Computed values

InZrS2 in P-3m1 by r²SCAN -> n(In 5s) per atom summed over filled states 1.7, indium 5s band centre (filled states only, Fermi level at zero) -4.24 eV, n(In 5p) per atom summed over filled states 1.2, n(Zr 4d) per atom summed over filled states 2.8, n(S 3p) per atom summed over filled states 4.6, sulfur 3p band centre (filled states only, Fermi level at zero) -4.10 eV
covellite cupric sulfide in P6_3/mmc by r²SCAN -> plasma energy (minimum over polarisation directions) 1.42 eV, ratio of the second-largest to the largest principal plasma energy 1, flat-surface absorptance averaged over the solar spectrum 60 %, plasmonic figure of merit −ε′/ε″ at 555 nm 0.00, reflectivity at 555 nm 19 %
BaIn2Te2S2 in Cccm, (011) surface, ending in Te over S, from the bulk band edges by HSE -> CBM depth below vacuum 3.73 eV
La16RuBi11Te4 in I4/mmm by r2SCAN+rVV10 (remark: the magnetic order is undecided) -> maximum on-site magnetic moment 0.07 μB, spontaneous magnetization 0.01 T, magnitude of the spin polarization at the Fermi level 27 %
Ca2Ir3PdAs4 in P-4m2 by r²SCAN -> avg. Bader vol. (Ca) 13.4 Å3, avg. Bader vol. (Ir) 22.2 Å3, avg. Bader vol. (Pd) 18.9 Å3, avg. Bader vol. (As) 17.8 Å3
Mn2CoGe in P4/mmm, biaxial ε∥ = -3%, (001) plane by HSE (remark: doubtful: it relaxed to a cell whose proportions differ from the given one's by over 8%) -> magnetic moment per atom 2.53 Bohr magnetons per atom; vs experimental value: unstrained Mn2CoGe (F-43m): saturation moment per atom = 0.7475 μB (polycrystal, 5 K, SQUID)
NiAs-type titanium(II) selenide in P6_3/mmc, vanadium replacing Ti, 1 out of 18 by r²SCAN -> a-axis lattice constant 3.426 Å, length of lattice vector c 6.716 Å, doped-site bond distance d_avg, averaged over the 6 nearest neighbours 2.567 Å, relative change in volume per atom -0.483 %
AgSeO4 in Pnma by r²SCAN -> magnetic moment per atom 0.00 Bohr magnetons per atom
BaAg4Sb3 in P4/mmm by r2SCAN+rVV10 -> calculated band-gap energy (incl. SOC) 0.00 eV
Co3Ni4 in Immm by r²SCAN -> density ρ 9.20 g/cm^3, E_hull (compound itself excluded from the hull) 9 meV per atom, atomization energy per atom 4.70 eV/atom, D(EF) 0.66 per eV per atom
NpTeCl in Pmmn by r2SCAN+rVV10 -> atomization energy per atom 4.69 eV/atom, density ρ 6.26 g/cm^3, energy of formation including the spin-orbit interaction -1.700 eV/atom
InVO2 in R-3m, +4.5% shear, axes [0001] and [1-100] by PBEsol+SOC -> average DOS within approximately ±0.2 eV of the Fermi level 0.820 states/eV per atom, maximum local spin moment 1.597 μB, largest single-atom μ_orb (magnitude) 0.048 μB
Zn3MnO4 in P3m1 by r2SCAN+U, by a search for non-collinear orders -> total magnetization from a noncollinear calculation 0.00 μB per formula unit
U3Si2C2 in I4/mmm by r²SCAN -> density ρ 11.07 g/cm^3, E_hull (compound itself excluded from the hull) -58 meV per atom, atomization energy per atom 6.25 eV/atom, D(EF) 0.55 per eV per atom
Mg2Cd3Te5 in Cm by r²SCAN -> a-axis lattice constant 15.30 Å, cell parameter along the b axis 4.618 Å, length of lattice vector c 11.28 Å
CdTe1−xSx (x = 0.257) in F-43m, random alloy by r2SCAN+rVV10 -> energy of mixing 19.4 meV per atom, interaction parameter Ω 0.203 eV per shared site, density ρ 5.62 g/cm^3, departure of the cell volume from Vegard's law (positive if larger) -0.5 %
Na4LiI5 in Immm by DD-RSH-CAM -> calculated band gap Eg 5.97 eV
amorphous Hf70Si16Zr8Al6 oxide by r2SCAN+rVV10 (remark: a learned potential made the glass) -> density ρ 7.690 g/cm^3, modulus of elasticity 129.458 GPa, avg. CN of cations 5.790, avg. bond length 2.037 Å, ΔEf -3.557 eV/atom
Mn4Pd5Cu in Pmmm by r²SCAN -> bulk modulus 147 GPa
Ba2Au4Zn3Ge in P-4m2 by r²SCAN -> elastic shear modulus 19.4 GPa, modulus of elasticity 53.2 GPa, negative ratio of transverse to axial strain 0.37, density ρ 9.79 g/cm^3, bulk modulus −V(∂P/∂V) 68.6 GPa, universal anisotropy index A^U 1.3
ZrNb2As in Cmcm by r²SCAN -> absorption cross section per particle volume (C_abs/V) for a small sphere immersed in water, 400 to 700 nm 12 μm²/μm³, absorption cross section per particle volume (C_abs/V) for a small sphere immersed in water, 700 to 1350 nm 4.3 μm²/μm³
Cd7S5Se2 in R3m by GGA-PBEsol -> volume 25.6 Å3/atom
Mg2WB6 in P6/mmm by r²SCAN -> elastic stiffness C11 550 GPa, elastic stiffness C12 81.1 GPa, elastic stiffness C13 70.2 GPa, elastic stiffness C33 410 GPa, elastic stiffness C44 168 GPa
BaSr2CaPd in P4/mmm by MACE-MPA-0 (machine-learned potential) -> Hill-averaged shear modulus GH 9.63 GPa, Hill-averaged Young's modulus 24.77 GPa, elastic stiffness constant C11 39.47 GPa, elastic stiffness constant C12 9.32 GPa, elastic stiffness constant C13 12.07 GPa, elastic stiffness constant C33 29.12 GPa